Computed values

W5Mo7 [P2/m, #10] by r2SCAN => calculated SOC-corrected band gap 0.00 eV
ordered CuNiTe2.5Se0.5 [Pmmn, #59] by r2SCAN => largest atomic magnetic moment 0.75 μ_B, saturation magnetic polarisation Js 0.00 T, magnitude of the spin polarization at the Fermi level 0.00 %, energy advantage of parallel spin alignment over the best alternative arrangement -18 meV per magnetic atom
ordered CuIn0.5Ga0.5Se2 [I-42m, #121], temperature: 300 by HSE06 => lattice thermal conductivity (LTC) along the highest-LTC direction, HSE06-BTE, 300 K 6.77 W/(m·K), orientation-averaged phonon thermal conductivity at 300 K excluding phonon-isotope scattering (BTE with the HSE06 hybrid functional) 6.38 W/(m·K), relative contribution of four-phonon processes to the scattering of heat-carrying modes at 300 K, from the Boltzmann transport equation with HSE06 15.1 %, Λ50 at 300 K (phonon BTE, HSE06) 216.3 nm, a-axis lattice thermal conductivity at 300 K (BTE, HSE06) 6.77 W/(m·K), HSE06 phonon thermal conductivity in the b direction at 300 K from Boltzmann transport theory 6.77 W/(m·K)
TaWSe3Te [P3m1, #156], biaxial ε∥ = -1.5%, (0001) plane by r²SCAN+rVV10 => cell length a 3.378 Å, cell length c 13.42 Å, theoretical density 9.129 g cm⁻³, average nearest-neighbor distance 2.586 Å, smallest first-neighbour distance of selenium 2.546 Å, first-shell Se bond distance (max.) 2.555 Å
Sr3As2 [Pnma, #62], 300 K by r²SCAN+rVV10 => κL along a in a single 100 nm grain 1.2 W/(m·K), intragrain lattice thermal conductivity along b for a grain size of 100 nm 1.6 W/(m·K), c-axis κph within one 100 nm crystallite 0.91 W/(m·K)
C40 CrSi2 [P6_222, #180] by r2SCAN => cell volume per atom 11.6 Å³/atom [observed: volume = 12.02 Å³/atom (diffraction)]
KTlZnBr4 [P2_1/m, #11] by r²SCAN+rVV10 shifted to the HSE06 gap => index of refraction for b-polarized light (589 nm) 1.93, refractive index along a* (λ = 589 nm) 1.94, refractive index for 589 nm light polarised parallel to the c-axis 1.99
HfSn3S4Se4 [P3m1, #156] by SCAN+rVV10 => cell volume per atom 24.7 Å³/atom
BaYCuTe2Se [Cmcm, #63] by r²SCAN+rVV10 => energy separation between the two highest valence bands 0.02 eV
Al4SnS7 [Pmn2_1, #31] by r2SCAN (remark: without LO-TO splitting) => highest-frequency Γ mode without LO–TO splitting 540 1/cm
HfTiO4 [P-1], Cl on O's site, site 2i at 0.22 0.08 0.88 by r²SCAN with HSE06 band edges (remark: further charges may be stable) => ε(0/+) − Ev 3.99 eV
TiCu2Si2 [I4/mmm, #139] by r2SCAN => average Bader charge of Ti 1.39 e, average Bader charge of Cu -0.23 e, average Bader charge of Si -0.47 e
PbHfO3/Sr0.5Pb0.5ZrO3 heterojunction, strained to PbHfO3 (001) by a dielectric-dependent hybrid+SOC => hole barrier from PbHfO3 into Sr0.5Pb0.5ZrO3 -0.046 eV, calculated band gap of PbHfO3 3.484 eV, calculated band gap of Sr0.5Pb0.5ZrO3 4.290 eV
BiScO3 (10-10) surface [R3c, #161], outermost layer O, subsurface BiSc and, on the other side, outermost layer O, subsurface O and BiSc by r2SCAN => average surface energy 0.98 J m⁻², average tensile surface stress (τ11 + τ22)/2 1.2 N/m
Fe3(P2O7)2 [P2_1/c, #14] by r²SCAN+U => E_hull 22 meV/atom, theoretical density 3.48 g cm⁻³
BaOsF6 [R-3, #148] by r2SCAN => saturation magnetic polarisation Js 0.20 T
Ca(OH)F [Pmn21] by r2SCAN => E_hull 17 meV/atom, cohesive energy (E_coh) 4.87 eV per atom, theoretical density 2.60 g cm⁻³
MgY2Ni4Si3 [P-4m2, #115], biaxial ε∥ = +1%, (110) plane by LDA => calculated energy gap 0.00 eV
Sc4Ir2Au [R-3m, #166] by r2SCAN => bare plasma frequency ωpl 3.78 eV, rms band velocity at the Fermi level 4.84 ×10⁵ m/s, ρ·λ 17.2 ×10⁻¹⁶ Ω m², minimum unscreened plasma frequency 3.65 eV, Drude plasma energy (maximum over directions) 3.85 eV, ρ0λ along the best axis 16.7 ×10⁻¹⁶ Ω m²
Fe5Pd5Pt2 [C2/m, #12] by r2SCAN => saturation magnetic polarisation Js 1.25 T, spin polarization at the Fermi level -56 %
Co2AgCu [Cm, #8] by HSE06 (remark: doubtful: it includes the strain energy of another functional's geometry) => enthalpy of formation 0.09 eV per atom
SrLa2S2F4 [I4/mmm, #139], F on the S site by r²SCAN with HSE06 band edges (remark: further charges may be stable) => ε(0/+) − Ev 2.70 eV, Ec − ε(0/+) 0.04 eV
SrTiF5 [C2/c, #15], at p = 4.5 GPa by PET-OMat-S (machine-learned potential) => minimum optical phonon frequency ω_min at the Γ point (imaginary modes negative) 59.74 1/cm
SrNi2(PO4)2 [R-3, #148] by r²SCAN+U => magnetic moment 0.00 Bohr magnetons per atom